Calculated properties

crystal  space group  case  measured  functional  remark  volume [Å³ per atom]
monoclinic LiRaB3S6  Cc  -  -  r2SCAN  -  23
hexagonal Pd2As  -  -  Pd2As (Cmc21): volume = 14.98 Å³/atom (diffraction)  r2SCAN  -  16
Ti2Ni21B6  Fm-3m  -  -  r2SCAN  -  10
Ti3VO7  P1  random solid solution  -  r2SCAN+U  -  11
orthorhombic cesium tetrachlorocuprate(II)  Pnma  -  volume = 32.85 Å³/atom (diffraction)  vdW-DF3-opt2  -  31
cubic intermetallic Ti6Pt7Al16  Fm-3m  -  -  r2SCAN  -  16
orthorhombic Li3Sc3Ag3Al2Ga  Imm2  biaxially strained by +0.5% in the (001) plane  -  PET-MAD-S 1.6 (machine-learned potential)  -  17
monoclinic In2PSb  C2/m  -  -  HSE12s  -  24
hexagonal intermetallic ScZr8  P6/mmm  -  -  r2SCAN  -  23
NaAg4Br5  I4/mmm  -1.6% biaxial strain in the (001) plane  -  r2SCAN  -  24
monoclinic magnesium tantalum sulfide (MgTa2S6)  C2/m  -  -  PBEsol  -  25
NaPuO3  Pnma  -  -  r2SCAN  -  14
RuCo2NiAl2  P3m1  -  -  LDA  doubtful  11
Chevrel-phase LuMo6Se8  -  -  -  r2SCAN  -  20
monoclinic intermetallic Sc2Mo  C2/m  -  -  r2SCAN  -  21
CaLaSi2  Cmcm  -  -  r2SCAN  -  25
tetragonal intermetallic WMo2Ni2  I4mm  [001] axis strained uniaxially by -1.6%  -  PBEsol  -  13
trigonal ScBN2  P3m1  -  -  r2SCAN  -  10
tetragonal cesium rubidium thallium chloride (Cs2RbTlCl4)  I4/mmm  [001] axis strained uniaxially by -2%  -  r2SCAN+D3(BJ)-ATM  -  38
trigonal vanadium tantalum niobium carbide (VTa4NbC6)  P-3m1  -  -  PBEsol  -  11
triclinic silver manganese phosphate  P-1  -  -  r2SCAN+U  -  12
trigonal lead zirconium nitride (Pb6Zr15N10)  P-3m1  -  -  r2SCAN  -  17
LiTaH4  P4/mmm  -  -  r2SCAN  -  7
tetragonal CsMg4Al8P3Te12  I-4  -  -  r2SCAN  -  31
trigonal copper hafnium tantalum arsenide (Cu6Hf2TaAs6)  P-31m  biaxially strained by +3% in the (11-20) plane  -  optPBE-vdW  -  18
monoclinic barium tin antimonide (Ba8Sn2Sb)  C2/m  -  -  r2SCAN  -  48
cubic intermetallic YCu4Ag  F-43m  -  -  HSE06  -  15
CaSnS2  P4/mmm  -  -  r2SCAN  -  24
monoclinic intermetallic Hf4ZrIn  C2/m  -  -  r2SCAN  -  22
orthorhombic silver copper tin selenide (AgCuSnSe4)  Imma  -  -  r2SCAN  -  23
tetragonal zirconium tantalum nitride (ZrTa2N)  P4/nmm  -  -  r2SCAN  -  15
monoclinic Cs4H4TeS3  Cm  -  -  BLYP+D3  -  31